- AgSeTl (Pnma): r2SCAN+rVV10 volumetric mass density 8.99 g/cm^3, crystal binding energy relative to isolated atoms 3.05 eV atom⁻¹ [experimental value: density = 8.93 g/cm³ (TiNiSi type, X-ray diffraction)]
- FeMnNi<sub>2</sub>O<sub>6</sub> (R3): r2SCAN+U maximum local moment m<sub>max</sub> 3.74 μ_B, μ<sub>0M</sub> 0.85 T, spin polarization ratio at the Fermi energy (absolute value) 100 %, FM stabilisation energy against the most favourable competing order -31 meV per magnetic atom
- CNbTi (P3m1): PET-OMAD-S (machine-learned potential) (remark: doubtful: the cell is unstable against strain in DFT) C44 42.35 GPa, ν (Hill average) 0.310, longitudinal sound speed in the polycrystalline material 6.378 km s⁻¹, isotropic aggregate V<sub>S</sub> 3.349 km s⁻¹, Debye temperature from elastic wave velocities 470.5 K
- GaAl2BN4 (I-42m), +1.6% biaxial strain in the (100) plane, other dimensions held: rVV10 direction-averaged hole mass m<sub>h</sub> (harmonic mean) 0.587 m₀
- Mo3ReS8 (Imm2, orthorhombic), neutral S-site vacancy (site 4 of 4), simulation box of 24 atoms: PBE+D3(BJ) electronic DOS in a window of about ±0.4 eV centered on the Fermi energy 0.192 states/eV per atom
- luzonite AlAs<sub>4</sub>Ga<sub>3</sub>: DFT-PBE volume 23.9 A^3/atom
- Br<sub>3</sub>CsMn (P6<sub>3</sub>/mmc): r2SCAN+rVV10 computed direct band gap 3.23 eV
- Au<sub>2</sub>I<sub>5</sub>Li<sub>3</sub> (C222<sub>1</sub>): r2SCAN+rVV10 magnetization M 0.00 μ_B/atom
- CsHgPd<sub>3</sub>S<sub>2</sub> (R-3m): DFT-r2SCAN formation energy -0.60 eV atom⁻¹
- C<sub>5</sub>Ta<sub>4</sub>Ti (I4/m): r2SCAN+rVV10 formation energy -0.82 eV atom⁻¹
- TlSbO3 (R-3): the Bethe-Salpeter equation (on r2SCAN's bands) total oscillator strength f<sub>tot</sub> of the first bright exciton 0.54 per nm³, singlet–triplet exchange splitting of the lowest exciton 92.8 meV, oscillator strength of the first bright exciton along its strongest polarization direction 1.6 per nm³, BSE binding energy of the lowest singlet exciton 0.396 eV, E(first bright exciton) − E(S<sub>1</sub>) 0.000 meV
- AlGa<sub>2</sub>N<sub>3</sub> (I-4m2), at the lattice parameters of In<sub>2</sub>AlN<sub>3</sub>: HSE06@PBE computed energy band gap 2.08 eV [experimental value: AlGa2N3 (alloy, P63mc): band gap = 4.09 eV (film, photoluminescence peak)]
- 2H-S<sub>2</sub>Ta (P6<sub>3</sub>/mmc), sheet, 3 layers thick: PBE+D3(BJ) average nearest-neighbour interatomic distance 2.469 angstrom, vertical height h between the lowest and highest atoms 14.91 angstrom, average layer-to-layer distance 5.880 angstrom
- Ac<sub>2</sub>GeMgO<sub>6</sub> (Fm-3m): DFT-r2SCAN volumetric mass density 8.79 g/cm^3, decomposition energy (negative if stable) -28 meV/atom, crystal binding energy relative to isolated atoms 6.09 eV atom⁻¹
- hexagonal antiperovskite Ba<sub>3</sub>NSb: DFT-r2SCAN computed energy band gap 1.12 eV
- tetragonal perovskite BiCoO<sub>3</sub>, transition: Néel: r2SCAN+U fit to orders, Monte Carlo antiferromagnetic ordering temperature T_N by total-energy mapping 354 K [experimental value: Néel temperature = 470 K (perovskite, approximate, C-type order)]
- zircon (O<sub>4</sub>SiZr), temperature: 300, grain: 20: DFT-r2SCAN κ<sub>L</sub> along the highest-κ direction at 300 K (r2SCAN, BTE) 24.00 W/(m K), smallest principal value of the lattice thermal conductivity tensor at 300 K from the Boltzmann transport equation with r²SCAN 20.19 W/(m K), ratio of maximum to minimum directional lattice thermal conductivity at 300 K from the Boltzmann transport equation with the r2SCAN functional 1.19, isotopically pure average lattice thermal conductivity at 300 K (r2SCAN, BTE) 21.88 W/(m K), mean relative phonon linewidth at 300 K (BTE, r2SCAN) 0.9 %, wave-like tunneling fraction of the lattice thermal conductivity at 300 K from the Boltzmann transport equation with r2SCAN 2 %
- GeC (P63/mmc), sheet, 2 layers: rev-vdW-DF2 cleavage energy E<sub>cl</sub> 0.32 J m⁻²
- AlBGa<sub>2</sub>N<sub>4</sub> (P-42m), under biaxial strain of +2.25% in the (001) plane: DFT-PBEsol a 4.349 angstrom, c lattice constant 4.141 angstrom, volumetric mass density 4.946 g/cm^3, average nearest-neighbour interatomic distance 1.755 angstrom, shortest Al–neighbor distance in the first coordination shell 1.906 angstrom, d<sub>max</sub> from Al to its first coordination shell 1.906 angstrom
- RhSc (R-3m): DFT-PBEsol a 4.506 angstrom, c lattice constant 5.526 angstrom, volumetric mass density 7.582 g/cm^3, average nearest-neighbour interatomic distance 2.760 angstrom, mean interatomic distance between rhodium and its 8 nearest neighbouring atoms 2.760 angstrom
- crystal of MoS<sub>2</sub> with niobium doping of 10^19.4 per cm³, thermally annealed at 425 °C following 900 °C growth at anion share 0.4 under hydrogen at 10^−3.5 bar: HSE06 defect energies in mass action (remark: hydrogen from H2 or its compound with the anion, whichever gives it the lower chemical potential) decimal logarithm of the hole number density per cubic centimetre 18.29, log10 dopant solubility [cm^-3] 20.35, chemical-potential supersaturation -0.489 eV
- AgBaFS (P4/nmm): DFT-HSE06 magnetization M 0.00 μ_B/atom
- KLuS2 (R-3m), ion: K, by: vacancy: the learned potential PET-MAD (on structures that it relaxed and DFT didn't) E<sub>m</sub> for K vacancy migration (ML potential) 0.84 eV
- CdCs<sub>3</sub>In<sub>8</sub> (I-4m2): r2SCAN+rVV10 formation energy -0.26 eV atom⁻¹
- Co<sub>2</sub>O<sub>5</sub>Sr<sub>2</sub> (Pm): r2SCAN+U current spin polarization along the optimal direction 0.0 %, maximum altermagnetic splitting ΔE<sub>max</sub> 0.00 eV, mean altermagnetic spin-splitting energy ⟨ΔE⟩ 0.000 eV, E(lowest non-altermagnetic order) − E(lowest altermagnetic order) -9.4 meV per magnetic atom
- Mn<sub>2</sub>Si<sub>2</sub>Sr (I4/mmm): DFT-r2SCAN maximum local moment m<sub>max</sub> 3.65 μ_B, μ<sub>0M</sub> 0.00 T, spin polarization ratio at the Fermi energy (absolute value) 0.0 %, FM stabilisation energy against the most favourable competing order -314.5 meV per magnetic atom
- H4FeMnO4 (P2/m), sheet, 2 layers: DFT-HSE06 (remark: not the ground state) magnetization M 0.90 μ_B/atom
- La3AlCl3 (Pm-3m, No. 221): anisotropic Eliashberg theory in PBEsol T<sub>c</sub> obtained by solving the anisotropic Eliashberg equations 0.0 K
- BaTcTeO6 (P2/c): DFT-r2SCAN maximum local moment m<sub>max</sub> 1.54 μ_B, μ<sub>0M</sub> 0.00 T, FM stabilisation energy against the most favourable competing order -72 meV per magnetic atom
- AgF<sub>2</sub>Rb (Pmmn): DFT-r2SCAN volume 17.7 A^3/atom
- Zn2GeSiN4 (Pc), +2.25% biaxial strain in the (001) plane: PBE+D3 computed energy band gap 2.41 eV
- SrBiSbO6 (P312): DFT-HSE06 computed direct band gap 3.49 eV